Simulation summary

When Ba₄Cu₃ScO₉ in Pm3̄n, #223 is calculated with r2SCAN, the average vibrational frequency of the barium atoms is 114 cm^-1, the average vibrational frequency of the copper atoms is 233 cm^-1, the average vibrational frequency of the scandium atoms is 265 cm^-1 and the average vibrational frequency of the oxygen atoms is 351 cm^-1.

When YNbRh₂Sb₂ in Pmn2₁, #31 is calculated with r2SCAN (remark: signs depend on the cell's orientation), the d15 coefficient is 3.7 pC/N, the d24 coefficient is -0.4 pC/N, the d31 coefficient is 1.9 pC/N, the d32 coefficient is -1.3 pC/N and the d33 coefficient is 0.6 pC/N.

We ran r2SCAN+rVV10 on BaLaSe₂ in P6₃/mmc, #194 and found that its calculated band gap E_g is 0.00 eV.

We ran r2SCAN on Ta₃Rh in P4/mmm, #123 and found that its Fermi-level DOS projected onto Ta 5d orbitals (per eV per Ta atom) is 0.62 and its Fermi-level DOS projected onto Rh 4d orbitals (per eV per Rh atom) is 0.63.

When Ba₃Pd₄Zn₂ in C2/m, #12 is calculated with r2SCAN, the ρ × λ (worst axis) is 51.2 ×10⁻¹⁶ Ω m².

When IrCuIn4 in I4/mcm is calculated with r2SCAN, the NN Ir–Cu separation is 2.76 angstrom and the NN Ir–In separation is 2.78 angstrom.

We ran r2SCAN+D3(BJ) on TlBiCl₆ in P312, #149 and found that its electron effective mass is 0.89 m_e.

We ran r2SCAN+U on Rb₄YNp₃O₁₂ in I4/mmm, #139 and found that its calculated band gap E_g is 1.76 eV.

When ZrNbGe in P4/nmm, #129 is calculated with r2SCAN, the calculated band gap E_g is 0.00 eV.

When P in P2/m is calculated with HSE06+D3(BJ), the calculated band gap E_g is 0.00 eV. In experiments on P (black phosphorus (orthorhombic), Cmce), the band gap is 0.33 eV (4.4 K, scanning tunneling spectroscopy).

When Li3Mg2UO6 in C2/m is calculated with r2SCAN+U, the U spin moment magnitude (with SOC) is 0.82 μB and the net spin moment μ_S from a spin-orbit calculation is 0.95 μB per formula unit.

We ran HSE06 on RbAg₂Br₂Cl in P2₁/m, #11 and found that its calculated band gap E_g is 2.97 eV.

We ran r2SCAN shifted to the HSE06 gap on YCrPaO6 in P312 and found that its calculated absorption edge offset above E_g is 0.00 eV, its optical absorption edge at 10 μm⁻¹ (direct transitions only) is 2.09 eV, its direct-transition absorption coefficient α(589 nm) is 17 per μm and its photovoltaic efficiency limit of a 0.5 μm film from direct optical transitions is 20.0 %.

We ran r2SCAN+rVV10 on C₂₄H₂₈B₂N₁₆O₂Sr in P1̄, #2 and found that its hole effective mass at 6 degrees from the crystallographic a direction is 2.9 m_e, its hole effective mass at 18° from the normal to the ac plane is 4.9 m_e and its valence-band hole effective mass at an angle of 3° to the reciprocal axis c* is 24 m_e.

We ran r2SCAN on AgTiMoO6 in P1 and found that its electron density-of-states effective mass is 8.8 m_e, its 300 K effective density of conduction-band states N_C is 6.6e+20 cm⁻³, its gap to the next-higher conduction band in the same spin channel is 1.74 eV, its effective mass (holes) is 1.9 m_e, its hole density-of-states effective mass is 2.5 m_e and its effective DOS N_v (T = 300 K) is 1e+20 cm⁻³.

We ran PBEsol on Cr₂ZrS₄ in C2/m, #12 (treated as non-magnetic) and found that its calculated band gap E_g is 0.00 eV.

We ran DFT (HSE06) on CrHfF₆ in I4/mmm, #139 and found that its HSE06 band gap before the G0W0 quasiparticle correction is 3.90 eV.

When Zr₅Al₂C₃ in R3̄m, #166 is calculated with r2SCAN, the NN Zr–C separation is 2.26 angstrom and the NN Zr–Al separation is 3.05 angstrom.

We ran r2SCAN on CeRuB2 in Pnma and found that its Fermi-level DOS projected onto Ce 5d orbitals (per eV per Ce atom) is 0.13, its Fermi-level DOS projected onto Ce 4f orbitals (per eV per Ce atom) is 0.41, its Fermi-level DOS projected onto Ru 4d orbitals (per eV per Ru atom) is 0.20 and its Fermi-level DOS projected onto B 2p orbitals (per eV per B atom) is 0.033.

When rhombohedral InSe (0001) on a Mg₄Nb₂O₉ (0001) substrate is calculated with r2SCAN+rVV10, the ideal work of separation (W_sep) is 0.39 J m-2, the shortest nearest-neighbor distance across the interface is 2.83 angstrom and the interface dipole potential is 0.30 eV.

We ran HSE06 + SOC on free carriers (electrons) in Tl₂TeCl₆ in Fm3̄m, #225 and found that its thermoelectric power (TEP) at 600 K with doping of 1e+18 per cubic centimetre is -648 μV/K, its thermoelectric power (TEP) at 600 K with doping of 1e+19 per cubic centimetre is -450 μV/K, its thermoelectric power (TEP) at 600 K with doping of 1e+20 per cubic centimetre is -257 μV/K and its thermoelectric power (TEP) at 600 K with doping of 1e+21 per cubic centimetre is -91 μV/K.

We ran r2SCAN on Ca2PdGa3Al4 in P-4m2 and found that its NN Ga–Al separation is 2.53 angstrom, its NN Pd–Al separation is 2.53 angstrom and its NN Ca–Al separation is 3.22 angstrom.

We ran r2SCAN on ScCuP2 in Fmm2 and found that its D(E_F) is 0.15 per eV per atom.

We ran r2SCAN on Mg₃Nb₂O₈ in Cmce, #64 (300 K) and found that its lattice thermal conductivity (k_L) is 8.9 W/mK, its lattice thermal conductivity without isotope scattering is 8.9 W/mK, its phonon thermal conductivity κ_ph in grains of size 100 nm is 5.5 W/mK, its lattice component of thermal diffusivity is 3.5 mm²/s, its isochoric heat capacity per unit volume is 2.56 MJ/(m³ K) and its C_v-weighted anharmonic phonon linewidth as % of frequency is 1.7.